{"formula": "Nb2Si2CN", "sg": "#99", "xc": "PBEsol", "elastic modulus C33 [GPa]": 339.4, "elastic modulus C44 [GPa]": 131.6, "direction-averaged Drude plasma frequency [eV]": 5.835, "Drude plasma frequency for light polarized in the basal plane [eV]": 6.064, "unscreened plasma frequency along c [eV]": 5.348, "directionally averaged resistivity–mean free path product [10⁻¹⁶ Ω m²]": 10.11}
{"formula": "Sr(OH)Cl·2H2O", "sg": "Cm", "xc": "r2SCAN+rVV10", "volume [Å3/atom]": 12.0}
{"formula": "HgZnS2", "sg": "#156", "case": "(11-20) in-plane biaxial strain of +2%", "xc": "PBE", "harmonic average of the effective mass of holes over crystal directions [m0]": 0.167}
{"formula": "La4Pt3Ge2Te2", "sg": "#44", "xc": "PBE", "enthalpy of formation [eV atom⁻¹]": -1.25}
{"formula": "Heusler Co2NbAl", "xc": "PBE", "net magnetic moment μ [Bohr magnetons per atom]": 0.50, "experiment": "saturation moment per atom = 0.3375 μB"}
{"formula": "MoPI", "sg": "#186", "case": "freestanding sheet, 2-layer", "xc": "PBE+D3(BJ)", "energy of cleavage [J m-2]": 1.31}
{"formula": "CsBaF3", "sg": "R3c", "xc": "r2SCAN", "net magnetic moment μ [Bohr magnetons per atom]": 0.00}
{"formula": "LiAuO2", "sg": "C2/m", "xc": "r2SCAN, of the electrons alone, at long wavelengths", "linear birefringence": 0.922, "refraction index": 2.343}
{"formula": "TaNS", "sg": "#156", "xc": "r2SCAN+rVV10", "ρ [g cm⁻³]": 7.62, "E_coh [eV atom⁻¹]": 6.54}
{"formula": "Lu2Hf4O11", "sg": "#12", "xc": "r2SCAN", "ρ [g cm⁻³]": 10.22, "ΔE vs. competing phases [meV atom⁻¹]": 40, "E_coh [eV atom⁻¹]": 7.64}
{"formula": "YCoGa5", "sg": "#123", "xc": "PBEsol", "phonon-limited resistivity along the most conductive direction at 300 K [μΩ cm]": 11.03, "ratio of the largest to the smallest principal resistivity": 1.97, "electron-phonon resistivity at 77 K in the Ziman approximation [μΩ cm]": 2.10, "phonon-limited TCR at 300 K [% per K]": 0.36, "Drude relaxation time at 300 K [fs]": 15.8, "plasma frequency (PBEsol) [eV]": 4.84}
{"formula": "YPt2Sn", "sg": "#225", "xc": "PET-OMAD-S (machine-learned potential)", "lowest zone-centre optic mode frequency (negative when imaginary) [cm-1]": 35.74}
{"formula": "LiZr2Te3", "sg": "#160", "xc": "r2SCAN", "calculated bandgap [eV]": 0.00}
{"formula": "hexagonal nickel monoselenide", "xc": "PBEsol", "electronic density of states near the Fermi level (within about 0.4 eV) [states/eV per atom]": 0.680}
{"formula": "bct elemental tin", "sg": "#139", "xc": "PBEsol", "lattice constant a [Å]": 3.965, "unit-cell parameter c [Å]": 3.349, "experiment": "a = 3.182, c = 5.831 Å (diffraction)"}
{"formula": "LiYSn", "sg": "#186", "xc": "optB86b-vdW", "net magnetic moment μ [Bohr magnetons per atom]": 0.00}
{"formula": "Y3Co2Se2", "sg": "R-3m", "xc": "LDA", "remark": "the magnetic order is undecided", "largest local moment [μB]": 0.29, "spontaneous magnetization [T]": 0.04, "abs((N_↑ − N_↓)/(N_↑ + N_↓)) at EF [%]": 65, "min(E_non-FM) − EFM [meV per magnetic atom]": 0.0}
{"formula": "Al2PAs", "sg": "#156", "case": "under biaxial strain of +3.6% in the (0001) plane, other dimensions fixed", "xc": "GFN1-xTB (tight binding)", "E(ε) − E(0) [meV atom⁻¹]": 26.07, "average in-plane normal stress (+ tensile, − compressive) [GPa]": 4.905}
{"formula": "Zn2Fe9GaO16", "sg": "#6", "xc": "r2SCAN+U", "enthalpy of formation [eV atom⁻¹]": -1.71}
{"formula": "AuAlS2", "sg": "#166", "xc": "r2SCAN", "ρ [g cm⁻³]": 6.17, "ΔE vs. competing phases [meV atom⁻¹]": -38, "E_coh [eV atom⁻¹]": 4.09}
{"formula": "Na4(O2)3", "sg": "#119", "xc": "r2SCAN", "ρ [g cm⁻³]": 2.39, "ΔE vs. competing phases [meV atom⁻¹]": 36, "E_coh [eV atom⁻¹]": 3.09, "total density of states (TDOS) at EF [per eV per atom]": 0.56}
{"formula": "antifluorite dipotassium hexachloroplatinate", "xc": "r2SCAN with spin-orbit coupling", "spin splitting at the bottom of the conduction band with the r2SCAN meta-GGA [meV]": 0.000, "spin splitting at the top of the valence band with the r2SCAN meta-GGA [meV]": 0.000, "r2SCAN k-linear spin-splitting coefficient at the CBM [eV Å]": 0.00, "linear spin-splitting coefficient at the valence band maximum (r2SCAN) [eV Å]": 0.00, "valence-band-edge valley splitting calculated with r²SCAN [meV]": 0.000}
{"formula": "layered LiCoO2", "sg": "R-3m", "xc": "GW (G0W0 from PBEsol)", "calculated minimum direct band gap [eV]": 1.886}
{"formula": "Zn(HSO4)2", "sg": "P21/c", "xc": "r2SCAN", "ρ [g cm⁻³]": 2.97, "ΔE vs. competing phases [meV atom⁻¹]": -6, "E_coh [eV atom⁻¹]": 4.05}